- CaAuZn2Al (Imm2): r²SCAN unscreened Drude plasma frequency ħω_p 6.59 eV, smallest principal Drude plasma energy ħω_p 6.09 eV, lowest plasmon excitation energy 11.11 eV, LSPR quality factor −ε′/ε″ (λ = 633 nm) 0.99, absorptance averaged over the solar spectrum in the opaque limit 27 %, visible light transmission (VLT) through a 10 nm film 31 %
- Ca2Ir4GeSi3 (P-4m2): r²SCAN unscreened Drude plasma frequency ħω_p 4.08 eV, smallest principal Drude plasma energy ħω_p 2.19 eV, lowest plasmon excitation energy 19.24 eV, LSPR quality factor −ε′/ε″ (λ = 633 nm) 0.26, absorptance averaged over the solar spectrum in the opaque limit 41 %, visible light transmission (VLT) through a 10 nm film 32 %
- Hf3Zr3TiN8 (R-3m): r²SCAN unscreened Drude plasma frequency ħω_p 5.39 eV, lowest plasmon excitation energy 2.25 eV, energy width of the transparent range above the plasmon 0.28 eV, LSPR quality factor −ε′/ε″ (λ = 633 nm) 2.1, absorptance averaged over the solar spectrum in the opaque limit 38 %, visible light transmission (VLT) through a 10 nm film 86 %
- AgAu10Ga2 (Fmmm): r²SCAN unscreened Drude plasma frequency ħω_p 5.53 eV, smallest principal Drude plasma energy ħω_p 4.84 eV, LSPR quality factor −ε′/ε″ (λ = 633 nm) 1.2, absorptance averaged over the solar spectrum in the opaque limit 26 %, visible light transmission (VLT) through a 10 nm film 34 %, spectral width of the indefinite-permittivity range 0.00 eV
- LaCoIn2 (Cmcm): r²SCAN unscreened Drude plasma frequency ħω_p 3.07 eV, smallest principal Drude plasma energy ħω_p 2.82 eV, lowest plasmon excitation energy 12.10 eV, absorptance averaged over the solar spectrum in the opaque limit 48 %, visible light transmission (VLT) through a 10 nm film 20 %, spectral width of the indefinite-permittivity range 0.05 eV
- TaV2AuN (P4/mmm): r²SCAN unscreened Drude plasma frequency ħω_p 3.19 eV, lowest plasmon excitation energy 13.70 eV, absorptance averaged over the solar spectrum in the opaque limit 47 %, visible light transmission (VLT) through a 10 nm film 19 %, average interband ε₂ between 800 and 2500 nm 25
- La4MgSn12 (Im-3m): r²SCAN unscreened Drude plasma frequency ħω_p 4.16 eV, lowest plasmon excitation energy 13.16 eV, LSPR quality factor −ε′/ε″ (λ = 633 nm) 0.56, absorptance averaged over the solar spectrum in the opaque limit 27 %, visible light transmission (VLT) through a 10 nm film 19 %, average interband ε₂ between 800 and 2500 nm 70
- ScNbSnC (P-6m2): r²SCAN unscreened Drude plasma frequency ħω_p 3.66 eV, smallest principal Drude plasma energy ħω_p 1.47 eV, lowest plasmon excitation energy 16.07 eV, absorptance averaged over the solar spectrum in the opaque limit 45 %, visible light transmission (VLT) through a 10 nm film 26 %, spectral width of the indefinite-permittivity range 0.00 eV
- YAl3Ge3 (R-3): r²SCAN unscreened Drude plasma frequency ħω_p 1.69 eV, smallest principal Drude plasma energy ħω_p 1.48 eV, lowest plasmon excitation energy 15.26 eV, absorptance averaged over the solar spectrum in the opaque limit 54 %, visible light transmission (VLT) through a 10 nm film 25 %, spectral width of the indefinite-permittivity range 0.00 eV
- hcp Li (P63/mmc): r²SCAN unscreened Drude plasma frequency ħω_p 6.73 eV, smallest principal Drude plasma energy ħω_p 6.63 eV, lowest plasmon excitation energy 7.37 eV, threshold photon energy ħω_ib for interband absorption 0.97 eV, LSPR quality factor −ε′/ε″ (λ = 633 nm) 6.4, absorptance averaged over the solar spectrum in the opaque limit 8 % [measured: Li (Im-3m): plasma energy = 6.4 eV (Drude fit to optical data)]
- Y4GeSi3 (Pmm2): r²SCAN unscreened Drude plasma frequency ħω_p 3.75 eV, smallest principal Drude plasma energy ħω_p 1.94 eV, lowest plasmon excitation energy 14.94 eV, absorptance averaged over the solar spectrum in the opaque limit 52 %, visible light transmission (VLT) through a 10 nm film 33 %, spectral width of the indefinite-permittivity range 0.43 eV
- Sc2ZrRu2 (Cmmm): r²SCAN unscreened Drude plasma frequency ħω_p 4.06 eV, smallest principal Drude plasma energy ħω_p 3.70 eV, lowest plasmon excitation energy 11.82 eV, LSPR quality factor −ε′/ε″ (λ = 633 nm) 0.01, absorptance averaged over the solar spectrum in the opaque limit 47 %, visible light transmission (VLT) through a 10 nm film 26 %
- LaMgZn2Ga2 (P-3m1): r²SCAN unscreened Drude plasma frequency ħω_p 4.46 eV, smallest principal Drude plasma energy ħω_p 4.38 eV, lowest plasmon excitation energy 13.15 eV, absorptance averaged over the solar spectrum in the opaque limit 41 %, visible light transmission (VLT) through a 10 nm film 17 %, spectral width of the indefinite-permittivity range 0.00 eV
- WCr (Pm-3m): r²SCAN unscreened Drude plasma frequency ħω_p 5.12 eV, lowest plasmon excitation energy 12.37 eV, absorptance averaged over the solar spectrum in the opaque limit 37 %, visible light transmission (VLT) through a 10 nm film 14 %, average interband ε₂ between 800 and 2500 nm 51
- TiTa2Nb6 (C2/m): r²SCAN unscreened Drude plasma frequency ħω_p 5.58 eV, smallest principal Drude plasma energy ħω_p 5.29 eV, lowest plasmon excitation energy 10.32 eV, LSPR quality factor −ε′/ε″ (λ = 633 nm) 0.32, absorptance averaged over the solar spectrum in the opaque limit 31 %, visible light transmission (VLT) through a 10 nm film 28 %
- La3Pd3Te4 (I-43d): r²SCAN+rVV10 unscreened Drude plasma frequency ħω_p 1.69 eV, lowest plasmon excitation energy 13.53 eV, absorptance averaged over the solar spectrum in the opaque limit 63 %, visible light transmission (VLT) through a 10 nm film 30 %, average interband ε₂ between 800 and 2500 nm 5.6
- Ti2NbZnN (P4/mmm): r²SCAN unscreened Drude plasma frequency ħω_p 2.13 eV, smallest principal Drude plasma energy ħω_p 1.89 eV, lowest plasmon excitation energy 9.86 eV, absorptance averaged over the solar spectrum in the opaque limit 45 %, visible light transmission (VLT) through a 10 nm film 18 %, spectral width of the indefinite-permittivity range 0.00 eV
- Ag9Zn2Sn (P4/mmm): r²SCAN unscreened Drude plasma frequency ħω_p 6.79 eV, smallest principal Drude plasma energy ħω_p 5.46 eV, LSPR quality factor −ε′/ε″ (λ = 633 nm) 3.0, absorptance averaged over the solar spectrum in the opaque limit 16 %, visible light transmission (VLT) through a 10 nm film 40 %, spectral width of the indefinite-permittivity range 0.00 eV